According to DFT (r2SCAN), Al₄ZnFe₃ (space group P4/mmm, tetragonal) has a ΔE_f of -0.16 eV per atom.

When RuZr (Pm-3m) is measured, the formation enthalpy is -137 kJ/mol (calorimetry). At the r2SCAN+D4 level, B2 RuZr (space group Pm3̄m, cubic) shows a ΔE_f of -0.71 eV per atom.

At the DFT (r2SCAN) level, Sc₃Sb₂P (space group Fddd, orthorhombic) shows a ΔE_f of -1.27 eV per atom.

At the r2SCAN+U+rVV10 level, MnKBr₄ (space group P1̄, triclinic) shows a ΔE_f of -1.25 eV per atom.

At the DFT (r2SCAN) level, CaMg2Be2Mo2N6 (space group P-3m1) shows a ΔE_f of -1.12 eV per atom.

At the DFT (r2SCAN) level, MoTi₄N₄ (space group I4/m, tetragonal) shows a ΔE_f of -1.63 eV per atom.

At the SCAN level, Sr₃Sb₂P (space group P6̄2m, hexagonal) (remark: doubtful: it includes the strain energy of another functional's geometry) shows a ΔE_f of -1.12 eV per atom.

According to hybrid DFT (HSE06), Hf2RuNiBi2 (space group I-42d) has a ΔE_f of -0.54 eV per atom.

According to DFT (LDA), AlPt₂Sr₂ (space group Immm, orthorhombic) (remark: doubtful: it includes the strain energy of another functional's geometry) has a ΔE_f of -0.84 eV per atom.

According to DFT (r2SCAN), TlAc₃La₈Po₁₂ (space group P3̄m1, trigonal) has a ΔE_f of -1.41 eV per atom.

At the BLYP level, Zn₂SnCdTe₄ (space group C2/m, monoclinic) (remark: doubtful: it includes the strain energy of another functional's geometry) shows a ΔE_f of -0.22 eV per atom.

According to DFT (r2SCAN), Ni₄Hf₂ScGe₄ (space group Immm, orthorhombic) has a ΔE_f of -0.73 eV per atom.

At the DFT (r2SCAN) level, Ti3NbN2 (space group Cmcm) shows a ΔE_f of -1.33 eV per atom.

According to r2SCAN+U+rVV10, Co(SO4)2 (space group C2/m) has a ΔE_f of -1.16 eV per atom.

At the r2SCAN+rVV10 level, Cs₄HSeCl (space group I4mm, tetragonal) shows a ΔE_f of -1.26 eV per atom.

According to DFT (r2SCAN), Au₄Ca₃Ba₂ (space group P2₁/c, monoclinic) has a ΔE_f of -0.78 eV per atom.

At the PET-OMat-S (machine-learned potential) level, Hf₃B₄ (space group Immm, orthorhombic) shows a ΔE_f of -0.85 eV per atom.

At the DFT-PBEsol level, Y3O2 (space group P63/mmc) shows a ΔE_f of -2.35 eV per atom.

According to r2SCAN+U+rVV10, FeFrCl₃ (space group C2/c, monoclinic) has a ΔE_f of -1.71 eV per atom.

According to vdW-DF3-opt1, CaPdTe (space group P-6m2) has a ΔE_f of -1.06 eV per atom.

At the DFT (r2SCAN) level, Ti₅CN₄ (space group R3̄m, rhombohedral) shows a ΔE_f of -1.76 eV per atom.

According to DFT-PBEsol, InVNbC (space group P3̄m1, trigonal) has a ΔE_f of -0.46 eV per atom.

According to r2SCAN+rVV10, HgK₂GeBr₆ (space group R3, rhombohedral) has a ΔE_f of -1.11 eV per atom.

According to DFT (r2SCAN), La₇PN₅ (space group Cmcm, orthorhombic) has a ΔE_f of -1.47 eV per atom.

At the vdW-DF3-opt2 level, GeSb₃Se₆ (space group R3, rhombohedral) shows a ΔE_f of -0.13 eV per atom.

At the DFT (r2SCAN) level, Sc2IrCuIn4 (space group Amm2) shows a ΔE_f of -0.46 eV per atom.

At the hybrid DFT (HSE06) level, CdPb₂Te₃ (space group P3̄m1, trigonal) shows a ΔE_f of -0.44 eV per atom.

According to DFT (r2SCAN), La₃Sb₅O₁₂ (space group I4̄3m, cubic) has a ΔE_f of -2.37 eV per atom.

According to AM05, MgZn6Se5Te2 (space group R3m) (remark: doubtful: it includes the strain energy of another functional's geometry) has a ΔE_f of -0.53 eV per atom.

At the DFT (r2SCAN) level, InCuHf₄N₂ (space group P6̄m2, hexagonal) shows a ΔE_f of -1.03 eV per atom.

At the DFT (r2SCAN) level, AuTi₃H₃ (space group Pm3̄n, cubic) shows a ΔE_f of -0.51 eV per atom.

At the DFT (r2SCAN) level, Ga₂Ca₃Sb₄ (space group C2/c, monoclinic) shows a ΔE_f of -0.78 eV per atom.